[DFT-r2SCAN] silicon [No. 164]: calculated band gap = 0.6 eV [expt.: Si (diamond, Fd-3m): band gap = 1.14 eV (298 K)]
[DFT-HSE06] Mg3WO6 [No. 148]: calculated band gap = 4.9 eV
[GW (G0W0 from r2SCAN)] Cs2H2Te [No. 15]: calculated band gap = 4.3 eV
[DFT-HSE06] NaPtAtO6 [P312]: calculated band gap = 1.9 eV
[r2SCAN+rVV10] VPt5 [No. 123]: calculated band gap = 0.0 eV
[HSE12] AgCNSe [No. 58]: calculated band gap = 3.5 eV
[DFT-HSE06] BiMgCoO5 [P21/c]: calculated band gap = 2.2 eV
[AM05] SrPdCu4 [No. 187], (0001)-plane biaxial strain: -1.5%: calculated band gap = 0.0 eV
[HSEsol] ScSnSbTe4 [No. 160], +2% uniaxial deformation along [0001], cell otherwise fixed: calculated band gap = 0.7 eV
[mBJ] SiGe5N8 [No. 6], +5.4% [001]/[010] shear strain: calculated band gap = 3.8 eV
[DFT-HSE06] Sr2V0.75Ru0.25O4 [No. 139], statistically disordered mixed crystal (remark: One of its two starts of the spins gave no result, and may have been far lower, so its energies are only upper limits): calculated band gap = 1.9 eV
[DFT-HSE06] InGa4Sb2P3 [No. 8]: calculated band gap = 1.1 eV
[GW (G0W0 from r2SCAN)] MgZn3O4 [Cm]: calculated band gap = 3.7 eV [expt.: Mg0.25Zn0.75O (alloy, wurtzite, P63mc): band gap = 3.8 eV (film, 300 K, optical absorption)]
[revM11] strontium zirconate [No. 63]: calculated band gap = 10.8 eV
[r2SCAN0] C4H9PO4S [No. 7], +3% uniaxial deformation along [001], cell otherwise fixed: calculated band gap = 6.4 eV
[DFT-HSE06] KNiSnS3 [No. 11]: calculated band gap = 0.0 eV
[DFT-PBEsol] MgAgAlSe3 [No. 8]: calculated band gap = 0.7 eV
[HSE06 with spin-orbit coupling] tetraindium tritelluride [No. 58], structure relaxed with r2SCAN+rVV10: calculated band gap = 0.4 eV [expt.: band gap = 0.48 eV]
[DFT-r2SCAN] Ti2Co12P7 [P-6]: calculated band gap = 0.0 eV
[DFT-HSE06] Sc3OCl7 [No. 156]: calculated band gap = 5.0 eV
[DFT-HSE06] K3Y(AsO4)2 [No. 164]: calculated band gap = 5.9 eV
[DFT-HSE06] In4AlP5 [No. 160], cell parameters taken from In4AlAs5: calculated band gap = 1.1 eV [expt.: Al0.2In0.8P (P63mc): band gap = 1.8 eV (nanostructure, 300 K, broad cathodoluminescence peak assigned to the shell)]
[DFT-HSE06] In2Hf2O7 [No. 12], cell parameters taken from Ga2Hf2O7: calculated band gap = 3.2 eV
[DFT-r2SCAN] Al4GeC2 [C2/m]: calculated band gap = 0.2 eV